(NH4)2Nd2(CO3)(C2O4)3·2H2O in P-1, No. 2 | r²SCAN+rVV10 | distance to the next valence band: 0.18 eV
Zn3Sr2Si in Cm, No. 8 | r2SCAN | shear modulus: 23 GPa | Young's modulus: 59 GPa
CaTe2 in Pa-3, No. 205, O_{Te} defect, in the growth that favours it most | r²SCAN+rVV10 with HSE06 band edges | formation energy with Fermi level at valence band top (charge 0): 1.57 eV | formation energy with Fermi level at valence band top (charge -1): 2.86 eV | formation energy with Fermi level at valence band top (charge -2): 4.16 eV
Sn4Cu3BaO12 in Im-3, No. 204 | r²SCAN+U | largest atomic moment: 0.71 μB | magnetisation: 0.15 T | lead of parallel spins over the best other order: 1 meV per magnetic atom
Mo5Sb4 in I4/m, No. 87 | r2SCAN | resistivity times mean free path along worst axis: 33.0 ×10⁻¹⁶ Ω m²
In5Li2 in P4/mbm, No. 127 | r2SCAN | states at the Fermi level: 0.36 per eV per atom
CuGdBaTe3 in Cmcm, No. 63 | r²SCAN+rVV10 | highest phonon frequency: 169 cm-1 | highest longitudinal phonon frequency at gamma: 169 cm-1 | mean phonon frequency: 97 cm-1 | Debye temperature of the mean phonon frequency: 187 K | widest phonon gap: 0 cm-1 | zero point energy: 18.1 meV/atom [experimental value: Debye temperature 183 K (calorimetric, T³ term of the low-temperature heat capacity)]
SrBa8 in Cmcm, No. 63 | r2SCAN | hydrostatic bulk modulus: 8.8 GPa
ordered Cs0.5Na0.5HgBr3 in R-3, No. 148 | r²SCAN+rVV10 | hole mass (in the ab plane): 2.6 m_e
HfCrAgS4 in P2/m, No. 10 | r2SCAN | mean Bader basin volume (Ag): 19.1 Å³ | mean Bader basin volume (Cr): 9.8 Å³ | mean Bader basin volume (Hf): 11.9 Å³ | mean Bader basin volume (S): 25.5 Å³
PdNb(110) slab in P4/mmm, No. 123, 11.8 Å film | HSE06 (remark: doubtful: it includes the strain energy of another functional's geometry) | surface energy: 2.27 J/m²
sapphire (aluminium oxide), (Ga_{Al}–Mg_{Al}) defect complex | HSE06 (remark: some electrons of Ga_Al–Mg_Al(-3) may be the host's own; shallow levels aren't counted) | lowest stable charge: -3 e